Simulation summary

| Compound | Symmetry | System | Method | Result | measured |
|---|---|---|---|---|---|
| Co2Cs3H9 | R3m | - | r2SCAN | density 3.77 g/cm³; cohesive energy 2.55 eV/atom | - |
| AlGaRu | P4/nmm | - | r²SCAN+rVV10 | density 7.97 g/cm³; cohesive energy 5.05 eV/atom; states at Fermi level 0.063 per eV per atom | - |
| Si3As2P | P2/m | - | r2SCAN | density 2.65 g/cm³; cohesive energy 3.97 eV/atom | - |
| Rb2PoCl6 | P42/m | - | r2SCAN | density 2.90 g/cm³; energy above competing phases 29 meV/atom; cohesive energy 2.82 eV/atom | - |
| Mn3Rh4As | R-3m | - | r²SCAN+rVV10 | density 9.78 g/cm³; cohesive energy 5.09 eV/atom; states at Fermi level 0.186 per eV per atom | - |
| MgLiBO3 | C2/c | - | r2SCAN | density 2.65 g/cm³ | - |
| inverse perovskite InLa3N | - | - | PBEsol | density 6.968 g/cm³; mean distance to the nearest neighbour 2.743 Å; lattice constant a 5.066 Å; mean distance from the La site to its 2 nearest neighbours 2.533 Å | density 6.821 g/cm³ (cubic, calculated from X-ray lattice parameter), a = 5.102 Å (single crystal, single-crystal diffraction) |
| Pb(OH)Cl | C2/m | - | r²SCAN+rVV10 | density 6.25 g/cm³; energy above competing phases -36 meV/atom; cohesive energy 3.73 eV/atom | density 6.05 g/cm³ (paralaurionite, single crystal, 288 K, specific gravity) |
| Pt3YGe | P4mm | - | r2SCAN | density 13.29 g/cm³; energy above competing phases -1 meV/atom; cohesive energy 5.99 eV/atom; states at Fermi level 0.39 per eV per atom | - |
| NaMnSb | P4/nmm | - | r2SCAN | density 4.47 g/cm³; energy above competing phases -152 meV/atom; cohesive energy 2.80 eV/atom | density 4.39 g/cm³ (Cu2Sb type, measured density) |
| Pb2PaO4I | P4/mmm | - | r²SCAN+rVV10 | density 9.30 g/cm³; cohesive energy 5.64 eV/atom | - |
| SeCl4SO3 | P-1 | - | r²SCAN+D4 | density 2.58 g/cm³; energy above competing phases -3 meV/atom | - |
| Fe4HfY | F-43m | - | r2SCAN | density 8.77 g/cm³; energy above competing phases 55 meV/atom; cohesive energy 4.94 eV/atom; states at Fermi level 0.31 per eV per atom | - |
| AlTeBr3Cl4 | P63mc | - | r²SCAN+D4 | density 2.78 g/cm³ | - |
| Fe2La2S5 | P21 | - | PBE | density 5.00 g/cm³; energy above competing phases 126 meV/atom; cohesive energy 5.06 eV/atom | Fe2La2S5 (orthorhombic, Cmc21): density 4.84 g/cm³ (X-ray density, X-ray diffraction) |
| RuGaCl7 | P-1 | - | r²SCAN+rVV10 | density 3.21 g/cm³; energy above competing phases 21 meV/atom; cohesive energy 3.13 eV/atom | - |
| Tl5Cs2SbF10 | Cm | - | r²SCAN+rVV10 | density 6.70 g/cm³; cohesive energy 3.65 eV/atom | - |
| vacancy-ordered double perovskite PdCs2Cl6 | - | - | PBE | density 3.30 g/cm³; energy above competing phases -104 meV/atom; cohesive energy 2.78 eV/atom | - |
| Ga2S3 | C2/m | - | r²SCAN+rVV10 | density 4.07 g/cm³; energy above competing phases 92 meV/atom; cohesive energy 3.78 eV/atom | Ga2S3 (Cc): density 3.7 g/cm³, cohesive energy 3.92 eV per atom (heats of formation) |
| SiHClF2 | Cmc21 | - | optB86b-vdW | density 1.85 g/cm³; energy above competing phases 6 meV/atom | - |
| TcMnSr2O6 | I4/m | - | r²SCAN+U | density 5.82 g/cm³; energy above competing phases 14 meV/atom; states at Fermi level 0.37 per eV per atom | - |
| KFeF4 | Cmcm | - | r²SCAN+U | density 3.10 g/cm³; energy above competing phases -13 meV/atom | - |
| NiLiO2 | C2/m | - | r²SCAN+U | density 4.85 g/cm³; energy above competing phases 21 meV/atom; states at Fermi level 0.23 per eV per atom | NiLiO2 (layered, R-3m): density 4.8 g/cm³ (theoretical (crystallographic) density) |
| RuZrSb | P-62m | no spin | r2SCAN | density 9.11 g/cm³; cohesive energy 5.46 eV/atom; states at Fermi level 0.455 per eV per atom | - |
| Y3Al | P63/mmc | - | PBE | density 4.48 g/cm³; energy above competing phases 39 meV/atom; cohesive energy 4.20 eV/atom; states at Fermi level 1.20 per eV per atom | - |
| Sc2YYbO6 | Pmc21 | - | r2SCAN | density 6.14 g/cm³; energy above competing phases 34 meV/atom; cohesive energy 6.86 eV/atom | - |
| Cu2Sr2K | P-6m2 | - | r2SCAN | density 2.93 g/cm³; energy above competing phases 21 meV/atom; cohesive energy 2.49 eV/atom; states at Fermi level 0.57 per eV per atom | - |
| PtTaSi | P21/m | - | PBE | density 14.53 g/cm³; energy above competing phases 29 meV/atom; cohesive energy 6.76 eV/atom; states at Fermi level 0.56 per eV per atom | - |
| LaAsSe | Pnma | - | r²SCAN+rVV10 | density 6.36 g/cm³; cohesive energy 5.13 eV/atom; states at Fermi level 0.004 per eV per atom | - |
| SnCuY | P63mc | - | r2SCAN | density 6.98 g/cm³; cohesive energy 4.43 eV/atom; states at Fermi level 0.12 per eV per atom | - |
| Pt6YbTmB2 | P4mm | - | PBE | density 16.01 g/cm³; energy above competing phases -1 meV/atom; states at Fermi level 0.68 per eV per atom | - |
| Rb2FeO3 | Cmcm | - | r²SCAN+U | density 4.50 g/cm³; energy above competing phases 22 meV/atom | - |